At the DFT-r2SCAN level, VPdAu₂ intermetallic (P2₁/m, No. 11) shows a Vzz(V) of 2.38 ×10²¹ V/m², a ηQ(V) of 0.50, a magnitude of the V quadrupole coupling constant of 2.99 MHz, a max. NQR freq. (V) of 0.625 MHz, a Vzz(Pd) of -3.38 ×10²¹ V/m² and a ηQ(Pd) of 0.67.
At the r²SCAN+U level, BaVMo₂O₈ (barium vanadium molybdenum oxide) (P3̄m1, No. 164) shows a computed minimum direct band gap of 1.12 eV.
According to DFT-r2SCAN, NaHgPO4 (Cmcm) has a mean linear thermal expansion coefficient at room temperature within the full quasi-harmonic approximation (r2SCAN) of 18.9 ×10⁻⁶ K⁻¹, a proportion of the positive part of the thermal expansion coefficient α at room temperature cancelled by phonons with Grüneisen parameter γ < 0, from the r2SCAN functional of 0.00 %, a minimum principal CTE α_min at room temperature (r2SCAN) of 5.1 ×10⁻⁶ K⁻¹ and a largest principal thermal expansion coefficient at room temperature calculated with r2SCAN of 23.9 ×10⁻⁶ K⁻¹.
According to DFT-r2SCAN, V2CP MAX phase (P63/mmc) has a wavelength of the reflectance dip of 420 nm and a R at the reflectance dip of 41 %.
At the DFT-r2SCAN level, ScBO₃ (scandium borate) (P2₁/c, No. 14) (temperature: 300) shows a τ_4ph⁻¹/τ_tot⁻¹ for heat-carrying modes (r2SCAN-BTE, T = 300 K) of 16.2 % and a phonon MFP at 50% of cumulative κL at room temperature from the Boltzmann transport equation with r2SCAN of 4.2 nm.
At the DFT-r2SCAN level, NpP₂IO₈ (P1̄, No. 2) shows a heat of formation of -2.31 eV atom⁻¹.
According to DFT-r2SCAN, BaNpO₃ (barium neptunium oxide) (Pm3̄m, No. 221) has a magnitude of ms(Np) with SOC of 2.42 μ_B.
At the r²SCAN with HSE06 band edges level, W₃Sc/HfO₂ (remark: a learned potential made the glass; doubtful) shows a Schottky barrier height for holes of 4.306 eV.
According to DFT-r2SCAN, Nb₆PdPt intermetallic (Pm3̄, No. 200) has a Vzz(Nb) of 8.63 ×10²¹ V/m², a ηQ(Nb) of 0.17, a magnitude of the Nb quadrupole coupling constant of 66.8 MHz, a max. NQR freq. (Nb) of 11.1 MHz, a Vzz(Pd) of 0.00 ×10²¹ V/m² and a Vzz(Pt) of 0.00 ×10²¹ V/m².
As measured, LaCuOS (P4/nmm) has a volume of 17.00 Å³/atom (diffraction). According to vdW-DF3-opt2, LaCuOS (lanthanum copper oxysulfide) (P4/nmm, No. 129) has an atomic volume of 16.6 Å3/atom.
At the rVV10 level, VS₃ (vanadium sulfide) (Cmcm, No. 63) (remark: not the ground state; doubtful: a missing or small moment may come from starting with too little spin, or none) shows an atomic volume of 17.9 Å3/atom.
According to DFT-r2SCAN, α-Sr₂VO₄ (I4/mmm, No. 139) ((001) biaxial strain, ε = +1%) has a (001) out-of-plane strain of -0.720 %.
At the r²SCAN+rVV10 shifted to the HSE06 gap level, Cs₂CdZn₂S₄ (cesium cadmium zinc sulfide) (C2/m, No. 12) shows a principal index of refraction at λ = 589 nm with vibration direction 28° from c of 2.24, a refractive index n at 10° from [100] (λ = 589 nm) of 2.30 and a refractive index n along [010] at λ = 589 nm of 2.31.
At the DFT-PBEsol level, Sr2SiS4 (P21/m) shows a lowest q = 0 optical phonon frequency ν_opt (minus sign if imaginary) of -30.41 cm^-1.
At the HISS level, the (101) surface of Co₃PdNi₂ intermetallic (P4/mmm, No. 123) (4.9 Å thick film) (remark: doubtful) shows a work function φ of 4.35 eV.
According to r²SCAN+U shifted to the HSE06 gap, SrCa2CoF8 (P2/m) has a direct absorption onset at α = 1 μm⁻¹ of 6.72 eV, a computed absorption edge offset above Eg of 0.86 eV, a direct absorption onset at α = 10 μm⁻¹ of 7.47 eV, an absorption coefficient at 589 nm from direct transitions of 0.00 per μm and a theoretical maximum power conversion efficiency of a 0.5 μm thick solar cell from direct absorption of 0.0 %.
At the MN15 level, In₄Sn₂TeS (I4̄, No. 82) (at the lattice parameters of Ga₄Sn₂TeS) shows a computed direct band gap of 2.153 eV.
According to r²SCAN+rVV10 with HSE06 band edges, Mn(Ca) in Ca₈AsP₃I₄ (R3̄m, No. 166) (Wyckoff site 18h, x = 0.16, y = 0.84, z = 0.6) has an emission bandwidth at room temperature for electron capture by a center of charge +1 of 0.34 eV.
According to DFT-r2SCAN, SrRhGeSi₂ (I4mm, No. 107) has a reflectivity for light of wavelength 450 nm of 44 %, a reflectivity for light of wavelength 550 nm of 51 %, a reflectivity for light of wavelength 633 nm of 62 % and a reflectivity for light of wavelength 650 nm of 63 %.
According to r²SCAN with spin–orbit coupling, PtTi₃S₈ (platinum titanium sulfide) (R3̄m, No. 166) (remark: The undoped crystal's own electrons and holes change the coefficient by 10 μV/K or more up to 10¹⁹ per cm³ at 600 K and up to 10²⁰ at 900 K, and the second set's often at heavier doping and lower temperature too. Those values hang on the gap, and on giving electrons and holes the same relaxation time. r2SCAN usually makes a gap too narrow. HSE06 gives these bands a gap of 0.74 eV) has an intrinsic a-axis conductivity normalised by the relaxation time τ at room temperature of 0.015 ×10¹⁸ per Ω m s, an intrinsic a-axis conductivity normalised by the relaxation time τ at 600 K of 0.68 ×10¹⁸ per Ω m s, an intrinsic a-axis conductivity normalised by the relaxation time τ at 900 K of 3.4 ×10¹⁸ per Ω m s, a σcc/τ at zero doping and T = 300 K of 0.0014 ×10¹⁸ per Ω m s, a σcc/τ at zero doping and T = 600 K of 0.058 ×10¹⁸ per Ω m s and a σcc/τ at zero doping and T = 900 K of 0.30 ×10¹⁸ per Ω m s.
According to PBEsol+D3(BJ), NaLiH4O2BrI (Pm) (at 8 GPa) has an atomic volume of 11.6 Å3/atom.
At the DFT-r2SCAN level, HfZnGa intermetallic (C2/m, No. 12) shows an unscreened free-electron (Drude) plasma energy of 3.92 eV, a minimum principal-axis bare plasma energy ħω_p,min of 2.99 eV, an energy of the lowest plasmon mode of 16.06 eV, a solar absorptance αs (opaque) of 48 %, a luminous transmittance of a 10 nm thick film of 24 % and an energy width ΔE of the hyperbolic window of 0.00 eV.
At the r²SCAN+rVV10 level, Cs2TiI5Br (I4mm) shows a heat of formation of -1.40 eV atom⁻¹.
At the WC level, YTi₂InC (yttrium titanium indium carbide) (P4/mmm, No. 123) (at the lattice parameters of ScTi₂InC) shows a computed band gap of 0.00 eV.